Calculated properties

r²SCAN+U gives Mg3Cr2O8 (#20) a shear modulus of 67.0 GPa, a Young's modulus of 170 GPa, a Poisson ratio of 0.27, a density of 3.58 g/cm³, a hydrostatic bulk modulus of 120 GPa and a universal anisotropy index of 0.06. r2SCAN meta-GGA predicts that C15 TaV2 (#227) has a shear modulus of 32 GPa and a Young's modulus of 91 GPa. Experiment gives it a shear modulus of 47.8 GPa (10 K, resonant ultrasound spectroscopy). Experiment gives TaV2 (alloy, Im-3m) a Young's modulus of 143.8 GPa (295 K, resonant ultrasound spectroscopy). r2SCAN meta-GGA gives TiRuPtAl (#119) a shear modulus of 111 GPa, a Young's modulus of 286 GPa, a Poisson ratio of 0.29, a density of 10.7 g/cm³, a hydrostatic bulk modulus of 223 GPa and a universal anisotropy index of 0.33. r2SCAN meta-GGA gives Sc2GeP (#63) a shear modulus of 64.0 GPa, a Young's modulus of 157 GPa, a Poisson ratio of 0.23, a density of 4.22 g/cm³, a hydrostatic bulk modulus of 97.0 GPa and a universal anisotropy index of 0.49. r2SCAN meta-GGA gives ScTi4Ir5 (#123) a shear modulus of 90.1 GPa, a Young's modulus of 238 GPa, a Poisson ratio of 0.32, a density of 13 g/cm³, a hydrostatic bulk modulus of 222 GPa and a universal anisotropy index of 0.21. r2SCAN meta-GGA predicts that Y3Mg2Ag (P4/mmm) has a shear modulus of 26.0 GPa, a Young's modulus of 66.5 GPa, a Poisson ratio of 0.28, a density of 4.45 g/cm³, a hydrostatic bulk modulus of 50.2 GPa and a universal anisotropy index of 1.2. r2SCAN meta-GGA predicts that Sc5Co2Ir (I4/mcm) has a shear modulus of 23.8 GPa, a Young's modulus of 66.0 GPa, a Poisson ratio of 0.39, a density of 6.03 g/cm³, a hydrostatic bulk modulus of 97.4 GPa and a universal anisotropy index of 0.06. r2SCAN meta-GGA gives ordered Sr0.5Ca0.5Si (#38) a shear modulus of 36.2 GPa, a Young's modulus of 87.6 GPa, a Poisson ratio of 0.21, a density of 2.96 g/cm³, a hydrostatic bulk modulus of 50.1 GPa and a universal anisotropy index of 0.25. r2SCAN meta-GGA predicts that Y2MgZn4Ga3 (#115) has a shear modulus of 49.5 GPa, a Young's modulus of 123 GPa, a Poisson ratio of 0.24, a density of 6.04 g/cm³, a hydrostatic bulk modulus of 79.7 GPa and a universal anisotropy index of 0.11. r2SCAN meta-GGA gives double perovskite Sr2GdSbO6 a shear modulus of 73.0 GPa, a Young's modulus of 187 GPa, a Poisson ratio of 0.28, a density of 6.37 g/cm³, a hydrostatic bulk modulus of 142 GPa and a universal anisotropy index of 0.18. In experiments on Sr2GdSbO6 (tetragonal), the density is 6.42 g/cm³. r2SCAN meta-GGA predicts that SrCa2MoO6 (#14) has a shear modulus of 59.2 GPa, a Young's modulus of 151 GPa, a Poisson ratio of 0.27, a density of 4.38 g/cm³, a hydrostatic bulk modulus of 110 GPa and a universal anisotropy index of 0.23. r²SCAN+rVV10 predicts that C12H10Cu3N36O2 (#2) has a shear modulus of 19.0 GPa, a Young's modulus of 49.5 GPa, a Poisson ratio of 0.30, a density of 2.38 g/cm³, a hydrostatic bulk modulus of 33.4 GPa and a universal anisotropy index of 4.3. r²SCAN+rVV10 predicts that CsRb3MgCr3Cl12 (#148) has a shear modulus of 21 GPa and a Young's modulus of 54 GPa. r²SCAN+rVV10 gives Li2In4AlAs3Se4 (#119) a shear modulus of 22 GPa and a Young's modulus of 56 GPa. r2SCAN meta-GGA predicts that SnW2O8 (#13) has a shear modulus of 60 GPa and a Young's modulus of 153 GPa. r²SCAN+rVV10 predicts that BaMg2Ga2N4 (#8) has a shear modulus of 83 GPa and a Young's modulus of 206 GPa. r²SCAN+D4 gives ordered GaGeTe0.5Se0.5 (#160) a shear modulus of 22 GPa and a Young's modulus of 54 GPa. r2SCAN meta-GGA predicts that LaFe2GeP (#107) has a shear modulus of 56.3 GPa, a Young's modulus of 139 GPa, a Poisson ratio of 0.24, a density of 6.78 g/cm³, a hydrostatic bulk modulus of 82.4 GPa and a universal anisotropy index of 1.7. r2SCAN meta-GGA predicts that HfZrPd (I4mm) has a shear modulus of 52.9 GPa, a Young's modulus of 140 GPa, a Poisson ratio of 0.33, a density of 10.6 g/cm³, a hydrostatic bulk modulus of 134 GPa and a universal anisotropy index of 0.75. r2SCAN meta-GGA predicts that MoFeSn (#216) has a shear modulus of 63.8 GPa, a Young's modulus of 172 GPa, a Poisson ratio of 0.35, a density of 9.00 g/cm³, a hydrostatic bulk modulus of 188 GPa and a universal anisotropy index of 1.1. r²SCAN+rVV10 gives Cs4Th2(P2S6)3 (#2) a shear modulus of 10.9 GPa, a Young's modulus of 27.6 GPa, a Poisson ratio of 0.27, a density of 3.60 g/cm³, a hydrostatic bulk modulus of 19.0 GPa and a universal anisotropy index of 0.70. r²SCAN+rVV10 gives cesium monoantimonide (#19) a shear modulus of 5 GPa and a Young's modulus of 14 GPa. r²SCAN+rVV10 gives LaMg4Ag2 (#136) a shear modulus of 23 GPa and a Young's modulus of 61 GPa. r²SCAN+U predicts that Li2CaUF8 (#82) has a shear modulus of 27 GPa and a Young's modulus of 72 GPa.